Calculated properties

CsSrAs in P-62m, element: Sr by PET-OMAD, harmonic (on a structure that the potential relaxed and DFT didn't) → lowest Γ-point optical phonon frequency from a machine-learned potential (negative if imaginary) 40 cm⁻¹, maximum phonon frequency at Γ from a machine-learned interatomic potential (no NAC) 148 cm⁻¹, lowest cell-doubling zone-boundary phonon frequency (MLIP, imaginary modes shown as negative) 8 cm⁻¹, imaginary soft-mode frequency from an ML potential (most negative value, 0 if none) 0 cm⁻¹, upper limit of the phonon spectrum predicted by an ML potential 174 cm⁻¹, ⟨ω_ph⟩ (ML potential) 82 cm⁻¹
SnBr2 in Pmn21 by rVV10 → calculated minimum direct band gap 2.31 eV [measured: SnBr2 (Pnma): band gap 3.5 eV (single crystal, 300 K, optical absorption)]
Li4CrO2F3 in P21/m, double counting: following, kelvin: 600 by PBEsol+DMFT at 600 K → magnetic-ion PDOS normalized to the total DOS at the poorer DMFT gap edge (0 when the gap is absent or determined by a wide band) 77 %
TlBiS2 in R-3m by DFT-PBEsol → lowest zone-center optical phonon frequency (negative if imaginary) 43.03 cm⁻¹, mean κ_lat (T = 300 K) 1.237 W m-1 K-1, in-plane (⊥ c) lattice thermal conductivity at room temperature 1.341 W m-1 K-1, c-axis component of the lattice thermal conductivity tensor at room temperature 1.029 W m-1 K-1, average lattice thermal conductivity of the isotopically pure crystal at room temperature 1.238 W m-1 K-1 [measured: thermal conductivity 0.875 W/(m K) (300 K)]
CeIn in Pm-3m by DFT (r2SCAN) → ρ 7.21 g/cm3, decomposition energy (negative if stable) -29 meV/atom, cohesive energy E_c 3.73 eV/atom, DOS at the Fermi level 0.47 per eV per atom
Fe3VS4 in Cc by r²SCAN+rVV10 → net spin moment 0.0 μ_B/atom
In in I4/mmm by DFT-PBE → cell volume per atom 28 A^3/atom [measured: volume 26.02 Å³/atom (diffraction)]
rutile-type IrO2, -2.25% biaxial strain in the (100) plane by DFT-PBEsol → cell length c 3.083 Å, ρ 11.96 g/cm3, mean nearest-neighbour distance 1.950 Å, min. Ir–1NN distance 1.950 Å, longest Ir bond length in the first coordination shell 1.973 Å, ε_⊥ (normal to the (100) plane) 3.345 % [measured: unstrained IrO2 (tetragonal, P42/mnm): a = 4.498, c = 3.154 Å, density 11.7 g/cm³ (298 K)]
Na2CoO3 in Cmc21 by DFT (r2SCAN) → ρ 3.03 g/cm3, decomposition energy (negative if stable) 18 meV/atom, cohesive energy E_c 4.02 eV/atom
CaBi2 in Cmcm by DFT (r2SCAN) → heat of formation -0.6 eV/atom
La2NiRu in Pm-3m by DFT (r2SCAN) → ρ 8.18 g/cm3, cohesive energy E_c 4.86 eV/atom, DOS at the Fermi level 0.33 per eV per atom
BeZnS2 in P-4m2, +1% uniaxial strain along [100] by r²SCAN0 → calculated minimum direct band gap 5.080 eV
Al2AsSb in P-4m2, -2% biaxial strain in the (001) plane by DFT-PBE (remark: without LO-TO splitting) → highest-frequency Γ mode without LO–TO splitting 363 cm⁻¹
CsIBr2 in Pnma by hybrid DFT (HSE06) → calculated minimum direct band gap 3.17 eV
YNbO4 in P2/c, (001) facet, 7.9 Å film by DFT (LDA) → calculated minimum direct band gap 3.560 eV [measured: bulk YNbO4 (monoclinic fergusonite, C2/c): band gap 4.55 eV (powder, UV-vis diffuse reflectance)]
HfMoVC2 in R3m by DFT-PBEsol → bulk resistivity × MFP, basal plane 16.34 10⁻¹⁶ Ω m², c-axis resistivity–mean free path product 18.01 10⁻¹⁶ Ω m², ν_VRH 0.254, longitudinal sound velocity v_l (polycrystalline) 6.596 km/s, polycrystalline transverse sound velocity 3.786 km/s, Debye temperature derived from elastic moduli 549.9 K